Compound  Space group  Functional  Volume V at room temperature [Å³/atom]  Mass density at room temperature [g/cm^3]  Static bulk modulus B0 [GPa]  Volumetric elastic modulus at 0 K [GPa]  Volumetric elastic modulus at room temperature [GPa]  Isobaric heat capacity at room temperature [J/(mol K)]  measured
stannite-type Cu₂CdSiTe₄  -  r2SCAN+rVV10  27.80  5.81  57  56  55  191.2  density 5.8811 g/cm³ (tetragonal, calculated from X-ray cell)
LaYO3  Ibca  DFT (r2SCAN)  16.77  5.46  134  131  129  106.0  -
Ca2YW2O8(AsO4)  I41/a  DFT (r2SCAN)  12.65  5.86  110  107  103  338  volume 12.41 Å³/atom (293 K, diffraction), density 5.95 g/cm³ (paraniite-(Y), single crystal, calculated from X-ray cell)
chalcopyrite CdGeAs₂  -  r2SCAN+rVV10  25.09  5.54  64  63  62  94.4  density 5.6 g/cm³ (crystalline state), bulk modulus 70 GPa, heat capacity 96 J/(mol K)